| Formula | Space group | Functional | Result | measured |
|---|---|---|---|---|
| EuNpO$_{4}$ | C2/c, #15 | r²SCAN+U | energy above hull 0.0 meV/atom; density 9.35 g/cm³ | - |
| Rb3Na2AuP2 | P63/mmc | r²SCAN+rVV10 | energy above hull 40 meV/atom; cohesive energy 2.41 eV/atom; density 3.78 g/cm³; formation energy with spin-orbit coupling -0.451 eV/atom | - |
| Cs3ThU2O9 | P3m1 | r²SCAN+U | energy above hull 72 meV/atom; density 7.90 g/cm³ | - |
| LiTlBr$_{4}$ | I$\bar{4}$, #82 | r²SCAN+rVV10 | energy above hull 25 meV/atom; cohesive energy 2.59 eV/atom; density 4.69 g/cm³; formation energy with spin-orbit coupling -0.931 eV/atom | - |
| BiSrNa2H | P4/mmm, no. 123 | r²SCAN+rVV10 | energy above hull 24 meV/atom; cohesive energy 2.47 eV/atom; density 4.68 g/cm³; formation energy with spin-orbit coupling -0.641 eV/atom | - |
| C$_{30}$H$_{24}$Cl$_{2}$N$_{8}$O$_{2}$ | P$\bar{1}$, #2 | r²SCAN+rVV10 | energy above hull 328 meV/atom; cohesive energy 5.06 eV/atom; density 1.49 g/cm³ | - |
| RbRuO$_{4}$ | I4$_{1}$/a, #88 | r2SCAN | energy above hull 0.0 meV/atom; cohesive energy 4.29 eV/atom; density 3.71 g/cm³ | - |
| TlHg$_{3}$Cl$_{7}$ | C2/m, #12 | r²SCAN+rVV10 | energy above hull 22 meV/atom; cohesive energy 2.16 eV/atom; density 5.99 g/cm³; formation energy with spin-orbit coupling -0.883 eV/atom | - |
| CaP$_{2}$O$_{6}$ | C2/c, #15 | r2SCAN | energy above hull 15 meV/atom; cohesive energy 5.58 eV/atom; density 2.71 g/cm³ | CaP2O6 (phase not stated): density 2.82 g/cm³ (298 K) |
| K$_{2}$U$_{2}$VSe$_{6}$ | C2/m, #12 | r²SCAN+rVV10 | energy above hull 36 meV/atom; cohesive energy 4.65 eV/atom; density 5.53 g/cm³; formation energy with spin-orbit coupling -1.473 eV/atom | - |
| PaI$_{2}$Br$_{2}$ | Pbam, #55 | r²SCAN+rVV10 | energy above hull 55 meV/atom; cohesive energy 3.90 eV/atom; density 5.39 g/cm³; formation energy with spin-orbit coupling -1.345 eV/atom | - |
| CaHf15O31 | P1 | r2SCAN | energy above hull 62 meV/atom; cohesive energy 7.67 eV/atom; density 9.88 g/cm³; formation energy with spin-orbit coupling -3.719 eV/atom; cohesive energy with spin-orbit coupling 7.56 eV/atom | - |
| C$_{7}$H$_{5}$NO$_{5}$ | P$\bar{1}$, #2 | r²SCAN+rVV10 | energy above hull 349 meV/atom; cohesive energy 5.12 eV/atom; density 1.79 g/cm³ | - |
| UMoO5 | Pcca | r²SCAN+U | energy above hull 0.0 meV/atom; density 7.02 g/cm³ | - |
| C10H6O4N4 | Fmmm | r²SCAN+rVV10 | energy above hull 213 meV/atom; cohesive energy 5.38 eV/atom; density 1.83 g/cm³ | - |
| SrWO$_{4}$ | P4/nbm, #125 | r2SCAN | energy above hull 46 meV/atom; cohesive energy 6.37 eV/atom; density 6.38 g/cm³; formation energy with spin-orbit coupling -2.836 eV/atom | SrWO4 (I41/a): formation enthalpy -1639 kJ/mol (298 K, Barin's thermochemical tables); SrWO4 (tetragonal, I41/a): density 6.372 g/cm³ (X-ray) |
| Na$_{2}$AgPdF$_{6}$ | P1, #1 | r2SCAN | energy above hull 27 meV/atom; cohesive energy 3.48 eV/atom; density 4.39 g/cm³ | - |
| Rb$_{2}$NaMnF$_{6}$ | I4/mmm, #139 | r²SCAN+U | energy above hull 0.0 meV/atom; density 4.01 g/cm³ | - |
| CeThN$_{2}$Te | I4mm, #107 | r2SCAN | energy above hull 5 meV/atom; cohesive energy 6.29 eV/atom; density 8.21 g/cm³; formation energy with spin-orbit coupling -1.934 eV/atom | - |
| Cs2KVI6 | C2/m | r²SCAN+U+rVV10 | energy above hull 41 meV/atom; density 4.24 g/cm³; formation energy with spin-orbit coupling -1.261 eV/atom | - |
| (H3O)2C2O2N8 | C2/m | r²SCAN+rVV10 | energy above hull 440 meV/atom; cohesive energy 4.16 eV/atom; density 2.00 g/cm³ | - |
| CaCoN$_{3}$ | C2/m, #12 | r2SCAN | energy above hull 29 meV/atom; cohesive energy 4.64 eV/atom; density 3.18 g/cm³ | - |
| La$_{2}$NTe | Cccm, #66 | r²SCAN+rVV10 | energy above hull 24 meV/atom; cohesive energy 5.67 eV/atom; density 6.14 g/cm³; formation energy with spin-orbit coupling -1.729 eV/atom | - |
| Sr2CuPtO6 | I4/m | r²SCAN+U | energy above hull 56 meV/atom; density 7.13 g/cm³; formation energy with spin-orbit coupling -1.716 eV/atom | - |